First-principles data

orthorhombic Fe$_{3}$Ir (space group Immm) was studied in r²SCAN, where its elastic constant (C11) equals 322 GPa, its elastic constant (C12) equals 168 GPa, its elastic constant (C13) equals 154 GPa, its elastic constant (C22) equals 368 GPa, its elastic constant (C23) equals 114 GPa and its elastic constant (C33) equals 354 GPa.
cubic Si (space group Ia$\bar{3}$) (uniaxial strain ∥ [001]: +1.2%) was studied in GGA-PBEsol, where its volume equals 18.1 Å³ per atom. In experiments on unstrained Si (Ia-3), the volume is 18.26 Å³/atom (diffraction).
Within HSE, MgPb5SSe5 (space group P2/m) is found to have a lattice constant a of 7.412 Å, a lattice constant b of 4.260 Å, a lattice constant c of 10.44 Å, a density of 7.491 g/cm³, a mean distance to the nearest neighbour of 2.932 Å and a β of the conventional cell of 90.17 °.
tetragonal LaNiBi$_{2}$ (space group P4/nmm) (fixed LaNiSb$_{2}$ cell) was studied in optB88-vdW, where its calculated band gap equals 0.00 eV.
Within r²SCAN, breathing pyrochlore LiGaCr$_{4}$S$_{8}$ is found to have an energy above hull of 0.0 meV/atom, a cohesive energy of 4.11 eV/atom and a density of 3.57 g/cm³.
orthorhombic SrBiO$_{2}$Cl (space group Cmcm) was studied in r²SCAN, where its elastic constant (C11) equals 108 GPa, its elastic constant (C12) equals 21.5 GPa, its elastic constant (C13) equals 28.6 GPa, its elastic constant (C22) equals 53.6 GPa, its elastic constant (C23) equals 21.8 GPa and its elastic constant (C33) equals 141 GPa.
monoclinic Na$_{3}$Ca$_{2}$PdO$_{6}$ (space group C2/m) was studied in HSE, where its calculated band gap equals 0.47 eV.
triclinic TiV$_{5}$(PO$_{4}$)$_{6}$ (space group P1) was studied in r²SCAN+U, where its bulk over shear modulus equals 2.76, its longitudinal sound speed equals 8.19 km/s, its transverse sound speed equals 4.05 km/s, its mean sound speed equals 4.54 km/s, its Debye temperature equals 590 K and its minimum lattice thermal conductivity equals 1.7 W/(m K).
rhombohedral Ba$_{2}$BiTaO$_{6}$ was studied in r²SCAN, where its electron Frohlich coupling equals 2.06, its electron polaron binding equals 143 meV, its electron polaron mass equals 0.84 m_e and its mean longitudinal polar phonon equals 67 meV.
Within r²SCAN, the (100) surface of CaCu5V2O12 (space group Pn-3) is found to have a work function of 6.97 eV.
Within r²SCAN, Hf3Ni2Au3 (space group P-62m) is found to have an elastic constant (C11) of 266 GPa, an elastic constant (C12) of 112 GPa, an elastic constant (C13) of 131 GPa, an elastic constant (C33) of 213 GPa and an elastic constant (C44) of 59.1 GPa.
Within HSE, the tetragonal InPO$_{4}$ (100) surface (space group I$\bar{4}$) (5.2-Å-thick slab) is found to have a calculated smallest direct gap of 4.898 eV.
Free holes in scheelite CaWO$_{4}$ was studied in r²SCAN + spin-orbit coupling, where its Seebeck coefficient at 600 K (doping 1e+18 per cm³) equals 809 μV/K, its Seebeck coefficient at 600 K (doping 1e+19 per cm³) equals 611 μV/K, its Seebeck coefficient at 600 K (doping 1e+20 per cm³) equals 413 μV/K and its Seebeck coefficient at 600 K (doping 1e+21 per cm³) equals 222 μV/K.
Zr5Ge (space group P-62m) was studied in MACE-MPA-0 (machine-learned potential), where its bulk modulus equals 107 GPa.
Within r²SCAN, tetragonal Ag$_{2}$BeGeS$_{4}$ (space group I$\bar{4}$) is found to have a bulk over shear modulus of 3.20, a longitudinal sound speed of 4.74 km/s, a transverse sound speed of 2.23 km/s, a mean sound speed of 2.51 km/s, a Debye temperature of 276 K and a minimum lattice thermal conductivity of 0.70 W/(m K).
Within r²SCAN, tetragonal NaSr$_{2}$YRu$_{4}$Si$_{4}$ (space group P4/mmm) is found to have a net magnetic moment of 0.00 μB per atom.
tetragonal Cs$_{2}$KSr$_{2}$Cl$_{7}$ (space group I4/mmm) was studied in HSE, where its calculated band gap equals 6.09 eV.
W2N3 (space group Cm) was studied in r²SCAN, where its density equals 12.52 g/cm³, its cohesive energy equals 6.62 eV/atom and its states at Fermi level equals 0.024 per eV per atom.
Within PET-OMAD-S (machine-learned potential), trigonal ordered Ga$_{0.5}$Al$_{0.5}$N (space group P3m1) (ordering with P3m1 symmetry, 12% of pairs unlike) is found to have a formation energy of -1.05 eV per atom.
PtNi4 (space group I4/m) (+1.6% biaxial strain in the (001) plane) was studied in BLYP, where its net magnetic moment equals 0.56 μB per atom.
The point defect O$_\text{Cl}$ in hexagonal AcCl$_{3}$ (space group P6$_{3}$/m) (in the growth limit that most favours this defect) was studied in r²SCAN+rVV10 with HSE06 band edges, where its formation energy with Fermi level at valence band top (charge +2) equals 0.32 eV, its formation energy with Fermi level at valence band top (charge +1) equals 0.51 eV, its formation energy with Fermi level at valence band top (charge 0) equals 1.94 eV and its formation energy with Fermi level at valence band top (charge -1) equals 3.64 eV.
Within r²SCAN, orthorhombic Ca$_{2}$BiO$_{2}$(AsO$_{4}$) (space group Cmc2$_{1}$) is found to have a volume of 14.7 Å³ per atom. When it is measured, the volume is 14.75 Å³/atom (diffraction).
Within r²SCAN, rhombohedral Ca$_{4}$NiO$_{6}$ (space group R$\bar{3}$c) is found to have a formation energy of -2.64 eV per atom.
Within r²SCAN+U, ZnCoGeO4 (space group P4122) is found to have a rms displacement at 298 K (O, c) of 0.070 Å and a rms displacement at 298 K (O, perpendicular to c) of 0.068 Å.
Within r²SCAN, rhombohedral PtVS$_{2}$ (space group R$\bar{3}$m) is found to have an electrons per atom (filled shells, Pt 5d) of 8.9, a band centre from the Fermi level (filled shells, Pt 5d) of -2.69 eV, an electrons per atom (filled shells, V 3d) of 4.0, a band centre from the Fermi level (filled shells, V 3d) of -2.63 eV, an electrons per atom (filled shells, S 3p) of 4.4 and a band centre from the Fermi level (filled shells, S 3p) of -4.73 eV.
Within r²SCAN+rVV10, monoclinic MgGeSe$_{3}$ (space group P2$_{1}$/m) is found to have an exfoliation energy of 13.2 meV/Å², an exfoliation energy of 32 meV/atom, an exfoliation energy from a better stacking of 15.9 meV/Å², a layer ionisation energy of 5.84 eV and a layer electron affinity of 4.69 eV.
Within r²SCAN+rVV10, triclinic LiI·2H$_{2}$O (space group P$\bar{1}$) is found to have an energy above hull of 0.0 meV/atom, a cohesive energy of 3.46 eV/atom, a density of 2.78 g/cm³ and a formation energy with spin-orbit coupling of -1.192 eV/atom. Measurements on LiI(H2O)2 (phase not stated) find a density of 2.607 g/cm³ and a formation enthalpy of -213.03 kcal/mol (298 K).
Within RPA@r²SCAN, monoclinic PbB$_{2}$Se$_{3}$S (space group C2) is found to have a formation energy of -0.41 eV per atom.
Within r²SCAN+rVV10, orthorhombic Ba$_{2}$ZnSb$_{2}$ (space group Ibam) (evaluated at temperature T = 300 K) is found to have a cubic forces at classical thermal displacements percent of harmonic of 22, a four phonon percent of heat carrying phonons scattering of 6 and a tunnelling percent of conductivity of 6.
perovskite-type DyRh3B was studied in r²SCAN, where its states at the Fermi level equals 0.61 per eV per atom.
P-6m2 ZrTe(11-20) on Pnma SrIn2O4(100) was studied in r²SCAN+rVV10, where its shortest distance across equals 1.93 Å and its interface dipole equals -0.05 eV.
HgCdRe2O8 (space group C2/m) was studied in HSE, where its calculated band gap equals 3.58 eV.